DFT results

- hexagonal Mn5Si3 in P63/mcm, (0001) surface, ending in Mn3Si3 over 2 Mn and, on the other side, ending in 2 Mn over Mn3Si3: r2SCAN mean E_surf 1.74 J/m2, azimuthally averaged mean surface stress (tensile > 0) 0.7 N/m
- Mg2Si in P4/nmm: LAK cell volume per atom 19.6 Å³ per atom [measured: Mg2Si (Fm-3m): volume = 21.34 Å³/atom (diffraction)]
- GaN, (Zn_Ga–Mn_Ga) defect complex: HSE06 binding energy of the complex for (Mn_Ga-Zn_Ga)^• formed from Mn_Ga^•• + Zn_Ga′ (> 0 is attractive) 1.08 eV, binding energy of the complex for (Mn_Ga-Zn_Ga)^× formed from Mn_Ga^• + Zn_Ga′ (> 0 is attractive) 0.65 eV, binding energy of the complex for (Mn_Ga-Zn_Ga)′ formed from Mn_Ga^× + Zn_Ga′ (> 0 is attractive) 0.19 eV, binding energy of the complex for (Mn_Ga-Zn_Ga)′′ formed from Mn_Ga′ + Zn_Ga′ (> 0 is attractive) -0.49 eV
- Li6Pb2O7 in P-1: r2SCAN one-dimensional rms displacement of Li atoms at 298 K 0.128 angstrom, one-dimensional rms displacement of Pb atoms at 298 K 0.076 angstrom, one-dimensional rms displacement of O atoms at 298 K 0.111 angstrom
- Sr3W2O9 in C2/c, p-type carriers: r2SCAN with spin–orbit coupling Seebeck coefficient at 600 K and a carrier concentration of 1e+18 cm⁻³ 787 μV/K, Seebeck coefficient at 600 K and a carrier concentration of 1e+19 cm⁻³ 588 μV/K, Seebeck coefficient at 600 K and a carrier concentration of 1e+20 cm⁻³ 390 μV/K, Seebeck coefficient at 600 K and a carrier concentration of 1e+21 cm⁻³ 193 μV/K
- Li4Fe3GaO8 in P-4m2: r2SCAN+U net magnetization 0.00 μB per atom
- PdGe2TeS4Se in P1: rVV10 cell volume per atom 22.0 Å³ per atom
- Ba2ThZrS6 in P2_1/c: r2SCAN+rVV10 cell volume per atom 27.2 Å³ per atom
- BaCa4Mg in P4/mmm: r2SCAN magnetization 0.001 T, DOS spin polarization at EF 25 %
- spinel Ni3S4: r2SCAN intraband plasma frequency 2.89 eV, √⟨v_F²⟩ 3.56 ×10⁵ m/s, interconnect figure of merit ρλ 22.8 ×10⁻¹⁶ Ω m², spin polarization P of the electric current 65 %
- amorphous Ta0.8Ti0.2O2.4/Si gate stack: dielectric-dependent PBE0 (remark: a learned potential made the glass; this method failed its lab check) theoretical electronic band gap of the insulating layer 5.441 eV
- BaAu10Sn in Pmmm: r2SCAN cell volume per atom 21.4 Å³ per atom
- AgAsSe2 in R-3m: r2SCAN CBM effective mass 0.16 m_e
- Lu4ZrN4(001) in C2/m: r2SCAN work function 3.29 eV
- SiF4 in I-43m: diffusion Monte Carlo on cohesion (with LDA's fixed nodes) cohesive energy E_coh from diffusion quantum Monte Carlo 5.06 eV per atom
- AcBiV2O8 in I-4m2: r2SCAN shifted to the HSE06 gap absorption threshold for vertical transitions at α = 1 μm⁻¹ 4.80 eV, theoretical absorption onset relative to the band gap 0.22 eV, absorption threshold for vertical transitions at α = 10 μm⁻¹ 4.83 eV, α_direct at λ = 589 nm 0.00 per μm, ideal solar cell efficiency η (thickness L = 0.5 μm, direct absorption) 0.0 %